Calculated properties

Compound	Symmetry	System	Functional	Volume [Å3/atom]	measured
Y3ScO6	Ibca	-	r2SCAN	14.2	-
monoclinic Mg3ZnMo4O16	C2	-	PBEsol	10.8	-
rhombohedral K3ScBr6	R-3	-	r2SCAN+rVV10	34.6	-
LaNbSn2	I4/mmm	-	r2SCAN	27.1	-
PbBi2Te2Se2	R-3m	-	r2SCAN+rVV10	31.9	-
Sr2Pt3GeSi4	P-4m2	-	r2SCAN	18.6	-
monoclinic C4H10N12O8	C2/c	at 1.5 GPa	r2SCAN+D4	9.1	C4H10N12O8 (C2/c) at ambient pressure: volume = 10.27 Å³/atom (296 K, diffraction)
TcPdO4	P21/c	+1.5% biaxial strain in the (001) plane	r2SCAN	11.1	-
W7Co6	R-3m	+2.4% biaxial strain in the (10-10) plane	r2SCAN	13.4	-
monoclinic AlInO3	C2/m	-	r2SCAN	11.8	-
defect chalcopyrite CdIn2Te4	-	-	r2SCAN	36.4	volume = 34.10 Å³/atom (diffraction)
Y3CoAl3	C2/m	-	r2SCAN	22.2	-